compound; space group; method; remark; result
BaAc2MnS5; I4/mcm; r²SCAN+rVV10; -; "energy above the convex hull 0.0 meV atom⁻¹; energy of cohesion 5.45 eV per atom; ρ_calc 5.76 g/cm^3; formation enthalpy with spin-orbit coupling -2.248 eV per atom"
BiCl2F; Immm; r²SCAN+rVV10; -; "energy above the convex hull 67 meV atom⁻¹; energy of cohesion 3.16 eV per atom; ρ_calc 4.91 g/cm^3; formation enthalpy with spin-orbit coupling -1.519 eV per atom"
Ra2UPuO6; Fm-3m; r²SCAN+U; -; "energy above the convex hull 0.0 meV atom⁻¹; ρ_calc 9.52 g/cm^3"
Na4Bi3InTe8; R-3m; r²SCAN+rVV10; -; "energy above the convex hull 12 meV atom⁻¹; energy of cohesion 2.83 eV per atom; ρ_calc 6.08 g/cm^3; formation enthalpy with spin-orbit coupling -0.603 eV per atom"
KNaCmF6; P-3; r²SCAN; -; "energy above the convex hull 13 meV atom⁻¹; energy of cohesion 4.54 eV per atom; ρ_calc 5.53 g/cm^3; net magnetic moment 6 μB per formula unit; formation enthalpy with spin-orbit coupling -3.357 eV per atom"
EuGdV2O8; I-4m2; r²SCAN; -; "energy above the convex hull 3 meV atom⁻¹; energy of cohesion 6.30 eV per atom; ρ_calc 5.39 g/cm^3"
Cs2CeAsS3Cl2; Pnma; r²SCAN+rVV10; -; "energy above the convex hull 9 meV atom⁻¹; energy of cohesion 4.08 eV per atom; ρ_calc 3.96 g/cm^3"
KAuPuSe3; Cmcm; r²SCAN+rVV10; -; "energy above the convex hull 0.0 meV atom⁻¹; energy of cohesion 4.01 eV per atom; ρ_calc 7.44 g/cm^3"
HgP2; R3m; r²SCAN+rVV10; -; "energy above the convex hull 41 meV atom⁻¹; energy of cohesion 2.57 eV per atom; ρ_calc 6.40 g/cm^3; formation enthalpy with spin-orbit coupling 0.058 eV per atom"
BaCa2Sb2; P-3m1; r²SCAN+rVV10; -; "energy above the convex hull 0.0 meV atom⁻¹; energy of cohesion 3.73 eV per atom; ρ_calc 3.98 g/cm^3; formation enthalpy with spin-orbit coupling -1.282 eV per atom"
Na3LiRuO5; P-1; r²SCAN; -; "energy above the convex hull 0.0 meV atom⁻¹; energy of cohesion 4.12 eV per atom; ρ_calc 3.87 g/cm^3"
Cs2AuH5; I4mm; r²SCAN; -; "energy above the convex hull 8 meV atom⁻¹; energy of cohesion 2.28 eV per atom; ρ_calc 4.18 g/cm^3; formation enthalpy with spin-orbit coupling -0.236 eV per atom"
C24H20Cl2O2; P-1; r²SCAN+rVV10; -; "energy above the convex hull 184 meV atom⁻¹; energy of cohesion 5.11 eV per atom; ρ_calc 1.48 g/cm^3"
Ba4TiN4; P-1; r²SCAN; -; "energy above the convex hull 44 meV atom⁻¹; energy of cohesion 4.58 eV per atom; ρ_calc 5.68 g/cm^3"
C16H22O10Pb2; P-1; r²SCAN+rVV10; -; "energy above the convex hull 100 meV atom⁻¹; energy of cohesion 4.75 eV per atom; ρ_calc 2.71 g/cm^3; formation enthalpy with spin-orbit coupling -0.545 eV per atom"
Co(VO)2(PO4)2·4H2O; P-1; r²SCAN+U; -; "energy above the convex hull 0.0 meV atom⁻¹; ρ_calc 2.89 g/cm^3"
C14H14Cl2N2O4; P2_1; r²SCAN+rVV10; -; "energy above the convex hull 249 meV atom⁻¹; energy of cohesion 4.87 eV per atom; ρ_calc 1.56 g/cm^3"
AuSe2O5; C2/c; r²SCAN+rVV10; -; "energy above the convex hull 56 meV atom⁻¹; energy of cohesion 3.50 eV per atom; ρ_calc 6.05 g/cm^3; formation enthalpy with spin-orbit coupling -0.560 eV per atom"
TlSr2OsO6; P1; r²SCAN; -; "energy above the convex hull 66 meV atom⁻¹; energy of cohesion 5.00 eV per atom; ρ_calc 7.22 g/cm^3; formation enthalpy with spin-orbit coupling -1.900 eV per atom"
Ce6NbO12; R-3; r²SCAN+U; One compound that might be among its lowest competing phases, Ce16O27 (from the Materials Project, space group P1, with 86 atoms in its primitive cell), went uncalculated, so the energy above the hull may be too low; energy above the convex hull 0.0 meV atom⁻¹
Fr2HgPdCl6; I4/mmm; r²SCAN+rVV10; -; "energy above the convex hull 0.0 meV atom⁻¹; ρ_calc 5.43 g/cm^3; formation enthalpy with spin-orbit coupling -1.461 eV per atom"
Hg2I3Cl; Pmm2; r²SCAN+rVV10; -; "energy above the convex hull 26 meV atom⁻¹; energy of cohesion 1.63 eV per atom; ρ_calc 6.15 g/cm^3; formation enthalpy with spin-orbit coupling -0.433 eV per atom"
KGdMnS3; Cmcm; r²SCAN+rVV10; -; "energy above the convex hull 36 meV atom⁻¹; energy of cohesion 4.76 eV per atom; ρ_calc 3.86 g/cm^3"
RbTlSiSe2S; C2/m; r²SCAN+rVV10; -; "energy above the convex hull 0.0 meV atom⁻¹; energy of cohesion 3.67 eV per atom; ρ_calc 4.72 g/cm^3; formation enthalpy with spin-orbit coupling -0.899 eV per atom"